Calculations on cubic SrCa3Pd (No. 221) with r²SCAN yield a volume per atom of 38.1 A^3/atom. With r2SCAN+rVV10 (with r2SCAN's spin-orbit coupling added), we obtain for monoclinic Bi2AuGeSe5 (No. 10) (gap: own, wavelength: 589, thickness: 500) a calculated offset of the smallest direct gap above the band gap in the presence of spin-orbit interaction of 0.02 eV. With r2SCAN+rVV10, we obtain for monoclinic K3SnTe3 (No. 12) a volume per atom of 39.7 A^3/atom. As measured, K3SnTe3 (P21/c) has a volume of 40.08 Å³/atom (diffraction). Calculations on vacancy-ordered double perovskite Rb2PtCl6 (Fm-3m) with PBEsol yield a min. optical phonon freq. at Γ (imag. as negative) of 46.55 cm-1. Calculations on zincblende GaAs (No. 216) with HSE06 with spin-orbit coupling yield an energy gap E_g from the HSE06 hybrid functional with spin–orbit interaction of 1.17 eV, an energy separation between the VBM and the split-off band in HSE06 of 0.364 eV, a valence-band-edge spin splitting calculated with HSE06 of 0.000 meV, a HSE06 spin splitting at the conduction band minimum of 0.000 meV, a Rashba spin-orbit coupling parameter at the bottom of the conduction band in HSE06 of 0.00 eV Å and a HSE06 VBM valley splitting of 0.000 meV. Experimentally, it has a band gap of 1.42 eV (zincblende, 300 K, spectroscopic ellipsometry). Calculations on rock-salt LaS (Fm-3m) with r²SCAN (remark: doubtful: the k-mesh, or the interpolation on it, may be too coarse) yield an electron-phonon coupling strength λ of 0.421. With PBEsol, we obtain for hexagonal Ru2PtNi (No. 187) (remark: without LO-TO splitting) an ω_max(Γ) of 268 cm-1. With PBE0, we obtain for α-quartz SiO2 (P3221) a calculated E_gap of 8.46 eV. In the lab, SiO2 (P3221) shows a band gap of 9.0 eV (quartz, approximate). With PBEsol, we obtain for fergusonite LaNbO4 (C2/c) a cell parameter a of 7.238 angstrom, a lattice parameter b of 11.41 angstrom, a cell length c of 5.151 angstrom, a ρ of 6.043 g/cc, an average nearest-neighbor distance of 1.974 angstrom and an angle β between the conventional lattice vectors a and c of 130.1 degrees. In experiments on it, a = 7.358, b = 11.538, c = 5.213 Å (single crystal, single-crystal X-ray diffraction, on the paper's own axes) and the density is 5.906 g/cm³ (monoclinic, powder, X-ray density, XRD unit cell). Calculations on orthorhombic Mn3Ru3In2C2 (No. 47) with MACE-MPA-0 (machine-learned potential) (remark: not the ground state) yield a min. optical phonon freq. at Γ (imag. as negative) of 78.60 cm-1. Calculations on hexagonal MgZn2 (No. 191) with a learned potential, at 300 K with vibrations, on a structure that the potential relaxed and DFT didn't yield a volume at 300 K from a machine-learned potential including vibrational effects of 17.24 A^3/atom. In experiments on MgZn2 (P63/mmc), the volume is 16.23 Å³/atom (diffraction). With the study of a defect (r2SCAN, against HSE06's band edges), we obtain for a Zr_Ta center in rhombohedral Pb3Ta4O13 (No. 160) a defect formation energy at mid-gap under the most favorable growth conditions of 0.08 eV. With r2SCAN+rVV10, we obtain for CsAuBr2 (I4/mcm) a bulk modulus K of 13 GPa. With PBE, we obtain for NbTaMo2 (Fm-3m) (on the lattice of NbWMo2) a DOS within ~0.2 eV of E_F of 0.594 states/eV per atom. Calculations on orthorhombic AlCr2WO8 (No. 44) with PBE+U yield a ΔE_f of -2.41 eV atom⁻¹. With PBE, we obtain for the cubic MgZrRuGa(110) surface (No. 216) (6.8 Å thin film) a work function Φ of 3.96 eV.